DFT-PBEsol predicts that D022 tantalum trialuminide has a formation energy per atom of -0.3 eV/atom. Measurements on it find a formation enthalpy of -0.247 eV/atom (298 K, Knudsen effusion mass spectrometry). r2SCAN+rVV10 gives monoclinic ZrSeS(100) surface in P2/m a surface formation energy of 0.4 J/m2. DFT-PBEsol predicts that tetragonal YAlN2 in P4/nmm has a volume of 12 Å^3/atom. DFT-PBEsol gives L12 ScGa3 a volume of 17 Å^3/atom. In experiments on ScGa3 (Pm-3m), the volume is 17.17 Å³/atom (diffraction). DFT-HSE06 predicts that cubic Tl3TaS4 in I-43m has a calculated band gap of 3.2 eV. In experiments on it, the band gap is 2.6 eV. DFT-r2SCAN predicts that cubic La3ThCN3 in Pm-3m has a D_calc of 7.84 g/cm^3, an energy above the convex hull of competing phases of 120 meV/atom, a cohesive energy of 6.14 eV/atom and a D(EF) of 0.22 per eV per atom. HSE06@PBE gives monoclinic W4SSe7 in Pm a calculated band gap of 1.2 eV. DFT-r2SCAN gives tetragonal CaLuPd2 in P4/mmm a total magnetic moment per atom of 0.0 μB/atom. DFT-r2SCAN gives tetragonal HfVN in P4/nmm a D_calc of 10.88 g/cm^3, an energy above the convex hull of competing phases of -104 meV/atom, a cohesive energy of 6.64 eV/atom and a D(EF) of 0.33 per eV per atom. DFT-PBEsol predicts that tetragonal Zn2STe in P-4m2 ((001) biaxial strain, ε = +1.5%) has a second-order elastic constant C33 of 76.67 GPa, a second-order elastic constant C44 of 36.39 GPa, an elastic strain energy of 2.116 meV/atom, a half-trace of the in-plane stress tensor (compression negative) of 1.143 GPa, a Poisson's ratio (Voigt–Reuss–Hill average) of 0.298 and an isotropic aggregate VP of 4.325 km/s. DFT-HSE06 gives NaBi(SeO4)2 in C2/m a calculated band gap of 4.6 eV. DFT-r2SCAN predicts that K2Ga2Pb in I4/mmm has a formation energy per atom of -0.2 eV/atom.